DFT results

compound, space group, case, method, remark, result, experiment
Au₂ORb₆, P2₁/c, -, r2SCAN, -, electrons outside the atoms per formula unit 0.13, -
NiRu₅V₄, P4/mmm, -, r2SCAN, -, magnetisation 0.058 T; spin polarisation at Fermi level 49 %, -
amorphous GeAsSe (atomic ratio Ge:As:Se = 16:11:73), -, -, r2SCAN, a learned potential made the glass, static dielectric constant 8.876, -
S₁₅SeSrZn₁₅, Pc, -, r2SCANh, -, volume 20.4 Å³ per atom, -
Bi₂Hf₆Os, P-62m, -, r2SCAN, -, shear modulus 55 GPa; Young's modulus 144 GPa, -
Mn₇Pd₃, C2/m, cell parameters taken from Pd₃Ni₇, HSE06, -, net moment 2.82 μB per atom, -
HfInMg, P6₃/mmc, -, r2SCAN, -, interband ε2 (3 eV) 13; interband ε2 (5 eV) 11, -
FeSe₄V₂, Cm, -, r2SCAN+U and HSE06, -, highest polar longitudinal frequency 284 cm-1, -
Pu₂Rb₂Se₆Zr, C2/m, -, r2SCAN+rVV10 shifted to the HSE06 gap, -, computed onset above band gap 0.88 eV; onset of direct absorption at 10 per μm 2.57 eV; direct absorption at 589 nm 0.030 per μm; efficiency of an ideal solar cell 0.5 μm thick by direct absorption 9.7 %, -
PdPtV₆, Pm-3, -, r2SCAN, -, net moment 0.00 μB per atom, -
Eu₆O₁₂Te, R-3, -, r2SCAN, -, field gradient Vzz (Te) 3.56 ×10²¹ V/m²; field gradient's asymmetry (Te) 0.00, -
MgO₃Zn₂, Imm2, -, HSE06, -, computed least direct gap 3.21 eV; computed band gap with spin-orbit coupling 3.20 eV, "MgO3Zn2 (alloy, P63mc): band gap 3.99 eV (film, optical transmission)"
C₂CuMn₄Zn, P-6m2, -, r2SCAN, -, energy of formation -0.03 eV per atom, -
TiSe5, Cmcm, holes, HSE06 + SOC, -, Seebeck coefficient at 600 K (doping 1e+18 per cm³) -18 μV/K; Seebeck coefficient at 600 K (doping 1e+19 per cm³) 97 μV/K; Seebeck coefficient at 600 K (doping 1e+20 per cm³) 73 μV/K, -
Cu₂MoTe₄, I-42m, -, r2SCAN and r2SCAN+rVV10, -, electronic permittivity 12.3; ionic permittivity 0.57; refractive index 3.50; birefringence 0.255; reflectance below the gap 0.309; electronic polarisability 36.4 Å³ per formula unit, -
N₂OS₃, Cc, -, rev-vdW-DF2, -, energy of formation -0.02 eV per atom, -